Crystal & Symmetry & System & Theory & Remark & Result & observed \\
\hline
InGa3Sb4 & P-43m & - & r2SCAN with spin–orbit coupling & The undoped crystal's own electrons and holes change the coefficient by 10 μV/K or more up to 10¹⁹ per cm³ at 300 K, up to 10¹⁹ at 600 K and up to 10¹⁹ at 900 K, and the second set's often at heavier doping and lower temperature too. Those values, of which some even have their sign reversed, hang on the gap, and on giving electrons and holes the same relaxation time. r2SCAN can close a real gap & undoped Seebeck coefficient at 300 K -57 uV/K; undoped Seebeck coefficient at 600 K -76 uV/K; undoped Seebeck coefficient at 900 K -107 uV/K & - \\
tetragonal AgCuIn$_{2}$S$_{4}$ & I$\bar{4}$2m, tetragonal & - & r2SCAN & - & Debye temperature from elastic constants 246.4 K & - \\
trigonal SrCa$_{2}$F$_{6}$ & P$\bar{3}$1m, trigonal & - & HISS & - & lowest zone-center optical phonon frequency (negative if imaginary) 84.30 cm⁻¹ & - \\
tetragonal BaAg$_{2}$O$_{2}$ & I4$_{1}$/amd, tetragonal & V$_{\mathrm{O}}$ defect, in equilibrium with the phases into which the crystal would decompose & r2SCAN with HSE06 band edges & - & ΔE$_{f}$(q = -4) with the Fermi energy at the VBM 14.48 eV & - \\
CaRh4Si2 & P42/mnm & - & r2SCAN & - & absorptive part of the interband relative permittivity at 0.5 eV 63; absorptive part of the interband relative permittivity at 0.75 eV 41; absorptive part of the interband relative permittivity at 1 eV 39; absorptive part of the interband relative permittivity at 1.25 eV 28; absorptive part of the interband relative permittivity at 1.5 eV 26; absorptive part of the interband relative permittivity at 2 eV 24 & - \\
monoclinic Ca$_{8}$InGa$_{2}$ & C2/m, monoclinic & - & r2SCAN & - & shear modulus of elasticity 18.1 GPa; E-modulus 44.5 GPa; Poisson's ratio (μ) 0.23; volumetric mass density 2.73 g/cm3; B 26.9 GPa; elastic anisotropy index Aᵁ 0.80 & - \\
trigonal MgZn$_{2}$F$_{6}$ & P$\bar{3}$1m, trigonal & n-type carriers & r2SCAN with spin–orbit coupling & - & Seebeck coefficient α for a doping density of 1e+18/cm³ at 600 K -495 uV/K; Seebeck coefficient α for a doping density of 1e+19/cm³ at 600 K -300 uV/K; Seebeck coefficient α for a doping density of 1e+20/cm³ at 600 K -125 uV/K & - \\
CoMnAsO6 & C2/c & - & HSE06 & - & calculated band gap 2.16 eV & - \\
orthorhombic CaZnCo$_{2}$F$_{8}$ & Cmmm, orthorhombic & at 300 K & r2SCAN+U & - & intragrain lattice thermal conductivity along a for a grain size of 100 nm 3.3 W/(m K); κ$_{L}$ along b in a single 100 nm grain 2.6 W/(m K); phonon thermal conductivity in the c direction inside one 100 nm grain 4.2 W/(m K) & - \\
triclinic Pb$_{2}$ZrO$_{5}$ & P$\bar{1}$, triclinic & - & r2SCAN+rVV10 & - & volumetric mass density 8.53 g/cm3; E$_{hull}$ (compound itself excluded from the hull) 42 meV atom⁻¹; atomization energy per atom 5.41 eV atom⁻¹ & - \\
trigonal WMoS$_{4}$ & P$\bar{3}$m1, trigonal & - & r2SCAN and r2SCAN+rVV10 & - & high-frequency dielectric constant 11.2; ionic dielectric constant ε$_{ion}$ 0.06; index of refraction (n) 3.34; birefringence δ 1.371; sub-bandgap reflectance 0.291; electronic polarizability α$_{e}$ 20.0 Å³ per formula unit & - \\
trigonal TmMgAgAs$_{2}$ & P3m1, trigonal & - & HSE06 & 4f levels left out & calculated band gap 1.20 eV & - \\
triclinic Ba$_{7}$Sr$_{6}$Cd(O$_{2}$)$_{14}$ & P$\bar{1}$, triclinic & - & r2SCAN & - & ΔH$_{f}$ -1.96 eV atom⁻¹ & - \\
tetragonal TiO$_{2}$ & I4$_{1}$/amd, tetragonal & - & PBEsol & doubtful & directionally averaged hole effective mass (harmonic mean) 1.281 m_e & TiO2 (anatase, I41/amd): hole mass 0.8 m_e \\
tetragonal LaOBr(001) covered by rhombohedral KNdTe$_{2}$(10$\bar{1}$4) & - & - & r2SCAN+rVV10 with HSE06 band edges & 4f levels left out & band offset VBM(KNdTe$_{2}$) − VBM(LaOBr) 3.22 eV; band offset CBM(KNdTe$_{2}$) − CBM(LaOBr) -0.213 eV & - \\
rhombohedral Ba$_{6}$SnNb$_{4}$O$_{18}$ & R$\bar{3}$m, rhombohedral & - & r2SCAN & - & electric field gradient (EFG) V$_{zz}$ at tin nuclei 0.84 ×10²¹ V/m²; Sn quadrupolar asymmetry parameter η$_{Q}$ 0.00 & - \\
tetragonal perovskite PbTiO$_{3}$ & - & Cd$_{\mathrm{Ti}}$ defect, 1 in 8 & r2SCAN & - & lattice constant a 3.822 Å; unit-cell edge length c 4.704 Å; mean distance between the dopant and its 5 nearest neighbours 2.213 Å; change in average atomic volume 3.752 % & - \\
orthorhombic CaYMg$_{6}$ & Amm2, orthorhombic & - & r2SCAN & - & absorption cross section per unit volume of a small sphere in water from 400 to 700 nm 24 μm²/μm³; absorption cross section per unit volume of a small sphere in water from 700 to 1350 nm 3.9 μm²/μm³ & - \\
La2Co3Ni & R-3m & - & r2SCAN & doubtful: it relaxed to a cell whose proportions differ from the given one's by over 8% & calculated band gap 0.00 eV & - \\
w-BN & - & +0.5% biaxial strain in the (11-20) plane & r2SCAN & - & volume 6.0 Å3/atom & unstrained BN (F-43m): volume 5.91 Å³/atom (diffraction) \\
CdP2H & C2/c & - & r2SCAN & - & volumetric mass density 4.08 g/cm3; E$_{hull}$ (compound itself excluded from the hull) 51 meV atom⁻¹; atomization energy per atom 2.65 eV atom⁻¹ & - \\
AlB2-type YSi$_{2}$(10$\bar{1}$0)/chalcopyrite CuInTe$_{2}$(001) Schottky contact & - & - & r2SCAN+rVV10 with HSE06 band edges & this method failed a lab check: a barrier's change between two metals on one substrate & n-type barrier height 0.521 eV; p-type barrier height 0.310 eV & - \\
tetragonal LaMgRh$_{2}$ & P4/mmm, tetragonal & - & r2SCAN & - & bulk modulus 104 GPa & - \\
triclinic C$_{2}$H$_{14}$F$_{2}$Fe$_{2}$N$_{2}$O$_{10}$S$_{2}$ & P$\bar{1}$, triclinic & - & r2SCAN+U+rVV10 & - & C$_{45}$ -7.8 GPa; C$_{46}$ -4.4 GPa; C$_{56}$ 1.5 GPa & - \\
AuCu3-type LaSn$_{3}$ & - & - & PBEsol with spin–orbit coupling & - & maximum phonon energy 18 meV & - \\
SmDyNCl3 & C2/m & - & r2SCAN+rVV10 & - & closest Dy–N contact distance 2.22 Å; closest Sm–N contact distance 2.34 Å; closest Dy–Cl contact distance 2.74 Å; closest Sm–Cl contact distance 2.81 Å & - \\
tetragonal Fr$_{2}$IF & P4/nmm, tetragonal & - & r2SCAN+rVV10 & - & electron effective mass in the ab plane 0.32 m_e; electron effective mass along the c axis 0.40 m_e & - \\
rhombohedral SrPt$_{2}$In & R$\bar{3}$m, rhombohedral & - & r2SCAN & - & C$_{11}$ 152 GPa; C$_{12}$ 76.1 GPa; C$_{13}$ 23.8 GPa; C$_{33}$ 84.6 GPa; C$_{44}$ 18.7 GPa; C$_{14}$ -0.1 GPa & - \\
LN-type ZnSnO$_{3}$ & - & Sn$_{\mathrm{i}}$ defect & HSE06 & further charges may be stable & (+4/+3) CTL above the VBM 2.92 eV; (+4/+3) CTL below the CBM 0.22 eV; (+3/+2) CTL above the VBM 3.02 eV; (+3/+2) CTL below the CBM 0.12 eV; (+2/+1) CTL above the VBM 3.09 eV; (+2/+1) CTL below the CBM 0.05 eV & - \\
MgPtGa3 & I4mm & - & r2SCAN & - & ΔH$_{f}$ -0.43 eV atom⁻¹ & - \\
orthorhombic Nb$_{4}$Mn$_{2}$Si$_{5}$ & Ibam, orthorhombic & - & r2SCAN & - & mean atoms-in-molecules (AIM) basin volume for Nb 14.2 Å^3; mean atoms-in-molecules (AIM) basin volume for Mn 11.3 Å^3; mean atoms-in-molecules (AIM) basin volume for Si 16.0 Å^3 & - \\
YPt2Cu3 & Imm2 & - & r2SCAN & - & per-atom electron population of the occupied Y(4d) states 2.2; E$_{F}$-referenced center of mass of the occupied Y 4d partial DOS -3.20 eV; per-atom electron population of the occupied Pt(5d) states 9.1; E$_{F}$-referenced center of mass of the occupied Pt 5d partial DOS -3.48 eV; per-atom electron population of the occupied Cu(3d) states 9.8; E$_{F}$-referenced center of mass of the occupied Cu 3d partial DOS -2.81 eV & - \\